DFT results

Crystal, Space group, Theory, Result, expt.
Ag2IrF8, C2/m, r2SCAN+rVV10, shear modulus 9.3 GPa; Young's modulus 25.7 GPa; Poisson ratio 0.39; density 6.04 g/cm³; hydrostatic bulk modulus 34.1 GPa; universal anisotropy index 28, -
Ba3Pd2Bi7, Cmmm, r2SCAN+rVV10, shear modulus 15.0 GPa; Young's modulus 40.9 GPa; Poisson ratio 0.36; density 9.15 g/cm³; hydrostatic bulk modulus 49.7 GPa; universal anisotropy index 0.20, -
Na2VO(SO4)2, Cc, r2SCAN+U+rVV10, shear modulus 16 GPa; Young's modulus 40 GPa, -
BiGaHf2Ti4O16, P2/c, r2SCAN+rVV10, shear modulus 86 GPa; Young's modulus 226 GPa, -
Fe3NiP8, P2/m, r²SCAN, shear modulus 143 GPa; Young's modulus 336 GPa; Poisson ratio 0.18; density 5.10 g/cm³; hydrostatic bulk modulus 167 GPa; universal anisotropy index 0.76, -
Zr5Ru4Zn, P4/mmm, r²SCAN, shear modulus 81.2 GPa; Young's modulus 210 GPa; Poisson ratio 0.30; density 8.78 g/cm³; hydrostatic bulk modulus 171 GPa; universal anisotropy index 0.16, -
VCoIr2, P4/mmm, r²SCAN, shear modulus 175 GPa; Young's modulus 433 GPa; Poisson ratio 0.24; density 15.8 g/cm³; hydrostatic bulk modulus 278 GPa; universal anisotropy index 0.49, -
KSrGeNbO6, F-43m, r²SCAN, shear modulus 124 GPa; Young's modulus 306 GPa, -
Th3Pd2Si4, C2/m, r²SCAN, shear modulus 67 GPa; Young's modulus 170 GPa, -
thortveitite-type Ca2As2O7, C2/m, r²SCAN, shear modulus 38.8 GPa; Young's modulus 102 GPa; Poisson ratio 0.31; density 3.59 g/cm³; hydrostatic bulk modulus 87.3 GPa; universal anisotropy index 1.5, -
Hf8C4N3, C2/m, r²SCAN, shear modulus 171 GPa; Young's modulus 414 GPa, -
Mg6PtCu5, Cmmm, r²SCAN, shear modulus 39.1 GPa; Young's modulus 102 GPa; Poisson ratio 0.30; density 5.98 g/cm³; hydrostatic bulk modulus 84.3 GPa; universal anisotropy index 3.2, -
ScZrN, P-6m2, r²SCAN, shear modulus 68 GPa; Young's modulus 172 GPa, -
W2MoS6, P63/mcm, r2SCAN+rVV10, shear modulus 34 GPa; Young's modulus 86 GPa, -
CaRh6SiSb3, P-6m2, r²SCAN, shear modulus 72.0 GPa; Young's modulus 189 GPa; Poisson ratio 0.31; density 9.30 g/cm³; hydrostatic bulk modulus 170 GPa; universal anisotropy index 0.10, -
NiSn4, P4/mmm, r²SCAN, shear modulus 29.4 GPa; Young's modulus 77.2 GPa; Poisson ratio 0.31; density 7.49 g/cm³; hydrostatic bulk modulus 68.8 GPa; universal anisotropy index 0.86, -
Y2GaRhW2O12, P21, r²SCAN, shear modulus 90 GPa; Young's modulus 233 GPa, -
Mg2Ni4SiO8, I4/mmm, r2SCAN+U, shear modulus 111 GPa; Young's modulus 278 GPa, -
Pd2CuAu, P4/mmm, r²SCAN, shear modulus 47.1 GPa; Young's modulus 129 GPa; Poisson ratio 0.37; density 13.3 g/cm³; hydrostatic bulk modulus 170 GPa; universal anisotropy index 1.2, -
Na3NiF6, P21/c, r2SCAN+U, shear modulus 27.2 GPa; Young's modulus 69.9 GPa; Poisson ratio 0.29; density 3.34 g/cm³; hydrostatic bulk modulus 54.2 GPa; universal anisotropy index 0.38, -
Zr2N, P-3m1, r²SCAN, shear modulus 72.5 GPa; Young's modulus 189 GPa; Poisson ratio 0.30; density 6.65 g/cm³; hydrostatic bulk modulus 159 GPa; universal anisotropy index 3.3, -
CdAl2SiN4, Pmn21, r2SCAN+rVV10, shear modulus 113 GPa; Young's modulus 286 GPa, -
MoRh2Al8, Immm, r²SCAN, shear modulus 93.0 GPa; Young's modulus 231 GPa; Poisson ratio 0.24; density 5.20 g/cm³; hydrostatic bulk modulus 147 GPa; universal anisotropy index 0.29, -
Sc2HfPt9, P4/mmm, r²SCAN, shear modulus 102 GPa; Young's modulus 266 GPa; Poisson ratio 0.31; density 17.7 g/cm³; hydrostatic bulk modulus 229 GPa; universal anisotropy index 0.31, -
Ca8La4Ni3Ti6N18, C2/m, r²SCAN, shear modulus 42 GPa; Young's modulus 112 GPa, -
Ag2TiSiO5, P4/nmm, r²SCAN, shear modulus 24.2 GPa; Young's modulus 68.2 GPa; Poisson ratio 0.41; density 5.39 g/cm³; hydrostatic bulk modulus 124 GPa; universal anisotropy index 4.8, -
ZrTi, Amm2, r²SCAN, shear modulus 42.7 GPa; Young's modulus 112 GPa; Poisson ratio 0.32; density 5.66 g/cm³; hydrostatic bulk modulus 102 GPa; universal anisotropy index 0.17, "ZrTi (alloy, P63/mmc): bulk modulus = 93.4 GPa (298 K, ultrasonic sound velocities)"
HfIrGa, Pnma, r²SCAN, shear modulus 31 GPa; Young's modulus 87 GPa, -
FePd3, Pmmn, r²SCAN, shear modulus 49.1 GPa; Young's modulus 135 GPa; Poisson ratio 0.38; density 10.8 g/cm³; hydrostatic bulk modulus 184 GPa; universal anisotropy index 0.55, "FePd3 (atomically ordered cubic (Cu3Au type), Pm-3m): bulk modulus = 183 GPa (high-pressure powder neutron diffraction)"
Sr2Ir4Ge3As, P-4m2, r²SCAN, shear modulus 49.2 GPa; Young's modulus 132 GPa; Poisson ratio 0.34; density 10.9 g/cm³; hydrostatic bulk modulus 137 GPa; universal anisotropy index 0.14, -
YPd4Ga6, P-6m2, r²SCAN, shear modulus 26.0 GPa; Young's modulus 72.8 GPa; Poisson ratio 0.40; density 8.40 g/cm³; hydrostatic bulk modulus 124 GPa; universal anisotropy index 0.50, -
BaMgInGa2, I-4m2, r²SCAN, shear modulus 37.0 GPa; Young's modulus 87.5 GPa; Poisson ratio 0.18; density 5.44 g/cm³; hydrostatic bulk modulus 45.8 GPa; universal anisotropy index 0.20, -